Computed values

According to r2SCAN+rVV10, BaAgSb<sub>2</sub> (P4/nmm) has an E<sub>hull</sub> of 87 meV atom⁻¹, an atomization energy per atom of 3.37 eV atom⁻¹, a DOS at E<sub>F</sub> of 0.77 per eV per atom, an unrenormalized Sommerfeld coefficient γ<sub>0</sub> of 7.24 mJ/(mol K²), a ρ<sub>calc</sub> of 6.65 g/cm3 and a heat of formation with spin-orbit effects included of -0.627 eV atom⁻¹. According to r²SCAN, AgCoS<sub>2</sub> (R-3m) has a C<sub>V</sub>,m at 50 K of 22.0 J/(mol K), a C<sub>V</sub>,m at 100 K of 44.0 J/(mol K), a C<sub>V</sub>,m at 200 K of 74.8 J/(mol K), a C<sub>V</sub>,m at 298 K of 86.8 J/(mol K), a C<sub>V</sub>,m at 600 K of 96.4 J/(mol K) and a C<sub>V</sub>,m at 1000 K of 98.4 J/(mol K). According to r²SCAN, Cu<sub>2</sub>ZnSiSe<sub>2</sub>S<sub>2</sub> (C2) has a S<sub>vib</sub>(50 K) of 29.6 J/(mol K), a S<sub>vib</sub>(100 K) of 86.4 J/(mol K), a S<sub>vib</sub>(200 K) of 182.4 J/(mol K), a S<sub>vib</sub>(298 K) of 251.2 J/(mol K), a S<sub>vib</sub>(600 K) of 382.4 J/(mol K) and a S<sub>vib</sub>(1000 K) of 483.2 J/(mol K). At the r²SCAN level, TiGa<sub>3</sub> (I4/mmm) shows an E<sub>hull</sub> of 5 meV atom⁻¹, an atomization energy per atom of 3.69 eV atom⁻¹, a DOS at E<sub>F</sub> of 0.27 per eV per atom, an unrenormalized Sommerfeld coefficient γ<sub>0</sub> of 2.52 mJ/(mol K²) and a ρ<sub>calc</sub> of 6.95 g/cm3. Experiment gives TiGa3 (tetragonal, I4/mmm) a Sommerfeld coefficient of 3.6 mJ/(mol K²). At the r2SCAN, harmonic level, Sc8As4S3 (C2/m) shows a r2SCAN ratio of the top to the bottom of the first phonon gap (1 if gapless) of 1, a ZPVE (r²SCAN) of 37.6 meV atom⁻¹ and a r2SCAN vibrational entropy at 298 K of 424 J/(mol K). According to r2SCAN+U, FeGaF6 (R-3) has a S<sub>vib</sub>(50 K) of 8.8 J/(mol K), a S<sub>vib</sub>(100 K) of 40.8 J/(mol K), a S<sub>vib</sub>(200 K) of 112.8 J/(mol K), a S<sub>vib</sub>(298 K) of 172.8 J/(mol K), a S<sub>vib</sub>(600 K) of 297.6 J/(mol K) and a S<sub>vib</sub>(1000 K) of 396.0 J/(mol K). According to PBEsol+DMFT, Y5Ti3N8 (R-3m) has a coefficient of the T-linear term in the electronic heat capacity of 13.68 mJ/(mol K²). According to r2SCAN+U, NiTa2Te2O10 (P-1) has a C<sub>V</sub>,m at 50 K of 48 J/(mol K), a C<sub>V</sub>,m at 100 K of 123 J/(mol K), a C<sub>V</sub>,m at 200 K of 228 J/(mol K), a C<sub>V</sub>,m at 298 K of 284 J/(mol K), a C<sub>V</sub>,m at 600 K of 345 J/(mol K) and a C<sub>V</sub>,m at 1000 K of 363 J/(mol K). At the r²SCAN level, RbZn<sub>4</sub>P<sub>3</sub> (P4/mmm) shows a C<sub>V</sub>,m at 50 K of 72.0 J/(mol K), a C<sub>V</sub>,m at 100 K of 128.8 J/(mol K), a C<sub>V</sub>,m at 200 K of 173.6 J/(mol K), a C<sub>V</sub>,m at 298 K of 186.4 J/(mol K), a C<sub>V</sub>,m at 600 K of 196.0 J/(mol K) and a C<sub>V</sub>,m at 1000 K of 198.4 J/(mol K). According to PBEsol+DMFT, Ta<sub>2</sub>VSnSe<sub>8</sub> (P3m1) (uniaxial strain ∥ [11-20]: -1%) has a coefficient of the T-linear term in the electronic heat capacity of 25.07 mJ/(mol K²). At the r²SCAN level, Yb<sub>3</sub>Si<sub>5</sub> (P-62m) shows an E<sub>hull</sub> of 10 meV atom⁻¹, an atomization energy per atom of 4.27 eV atom⁻¹, a DOS at E<sub>F</sub> of 0.86 per eV per atom, an unrenormalized Sommerfeld coefficient γ<sub>0</sub> of 16.16 mJ/(mol K²), a ρ<sub>calc</sub> of 6.93 g/cm3 and a heat of formation with spin-orbit effects included of -0.617 eV atom⁻¹. When it is measured, the formation enthalpy is -330 kJ/mol (298 K, Knudsen effusion mass spectrometry and weight loss). According to r2SCAN+rVV10, amorphous Sb30Se70 has a vibrational entropy at 300 K of 5.41 k_B per atom and a vibrational zero-point energy of 22.2 meV atom⁻¹. At the GGA-PBEsol level, Ta<sub>3</sub>Ru (Fm-3m) shows a minimum optical phonon frequency ω<sub>min</sub> at the Γ point (imaginary modes negative) of 161.8 cm-1, a linear CTE α<sub>avg</sub> (300 K) of 6.019 ppm/°C, a macroscopic Grüneisen parameter at 300 K of 1.799, a C<sub>P</sub>(T = 300 K) of 97.76 J/(mol K) and an entropy at 298.15 K of 137.84 J/(mol K). At the PBEsol+DMFT level, L12 TaCo3 (Pm-3m) shows a coefficient of the T-linear term in the electronic heat capacity of 11.252 mJ/(mol K²). According to r²SCAN, Zr2IrZn (Amm2) has an E<sub>hull</sub> of 63 meV atom⁻¹, an atomization energy per atom of 5.62 eV atom⁻¹, a DOS at E<sub>F</sub> of 0.60 per eV per atom, an unrenormalized Sommerfeld coefficient γ<sub>0</sub> of 5.68 mJ/(mol K²), a ρ<sub>calc</sub> of 9.80 g/cm3 and a heat of formation with spin-orbit effects included of -0.629 eV atom⁻¹. According to PBEsol+DMFT, V<sub>2</sub>AlN (R-3m) has a coefficient of the T-linear term in the electronic heat capacity of 14.872 mJ/(mol K²). According to PBEsol+DMFT, a (010)-oriented surface of RuIrCo<sub>3</sub> (Imm2) (d<sub>slab</sub> = 3.5 Å) has a coefficient of the T-linear term in the electronic heat capacity of 90.70 mJ/(mol K²). At the PBEsol+DMFT level, Nb6CoPt (Pm-3) shows a coefficient of the T-linear term in the electronic heat capacity of 23.544 mJ/(mol K²). According to PBEsol+DMFT, the (10-11) surface of Co3Al4 (R-3m) (6.8 Å film) has a coefficient of the T-linear term in the electronic heat capacity of 29.176 mJ/(mol K²). At the r²SCAN level, HfWCr<sub>4</sub> (F-43m) shows an E<sub>hull</sub> of 213 meV atom⁻¹, an atomization energy per atom of 4.54 eV atom⁻¹, a DOS at E<sub>F</sub> of 0.80 per eV per atom, an unrenormalized Sommerfeld coefficient γ<sub>0</sub> of 11.34 mJ/(mol K²), a ρ<sub>calc</sub> of 11.51 g/cm3 and a heat of formation with spin-orbit effects included of 0.172 eV atom⁻¹. According to r²SCAN, columbium (Nb) (P-1) has an E<sub>hull</sub> of 174 meV atom⁻¹, an atomization energy per atom of 6.26 eV atom⁻¹, a DOS at E<sub>F</sub> of 1.06 per eV per atom, an unrenormalized Sommerfeld coefficient γ<sub>0</sub> of 2.49 mJ/(mol K²) and a ρ<sub>calc</sub> of 8.32 g/cm3. Experimentally, Nb (Im-3m) has a cohesive energy of 7.47 eV per atom (sublimation energy). Experimentally, Nb (bcc (A2), Im-3m) has a density of 8.578 g/cm³ (293 K). Experimentally, Nb (bcc, Im-3m) has a Sommerfeld coefficient of 7.66 mJ/(mol K²). At the r²SCAN level, LaRu<sub>2</sub>Si<sub>2</sub> (I4/mmm) shows a S<sub>vib</sub>(50 K) of 11.0 J/(mol K), a S<sub>vib</sub>(100 K) of 40.5 J/(mol K), a S<sub>vib</sub>(200 K) of 96.5 J/(mol K), a S<sub>vib</sub>(298 K) of 138.0 J/(mol K), a S<sub>vib</sub>(600 K) of 220.0 J/(mol K) and a S<sub>vib</sub>(1000 K) of 282.5 J/(mol K). At the r²SCAN level, Hf<sub>3</sub>CuZn<sub>3</sub> (Imm2) shows an E<sub>hull</sub> of 55 meV atom⁻¹, an atomization energy per atom of 4.11 eV atom⁻¹, a DOS at E<sub>F</sub> of 0.78 per eV per atom, an unrenormalized Sommerfeld coefficient γ<sub>0</sub> of 12.81 mJ/(mol K²), a ρ<sub>calc</sub> of 10.99 g/cm3 and a heat of formation with spin-orbit effects included of -0.196 eV atom⁻¹. According to PBEsol+DMFT, ruthenium diboride (RuB2) (Pmmn) has a coefficient of the T-linear term in the electronic heat capacity of 1.482 mJ/(mol K²). Experimentally, it has a Sommerfeld coefficient of 1.65 mJ/(mol K²) (from 0.085 to 3 K, from the heat capacity, on a polycrystal).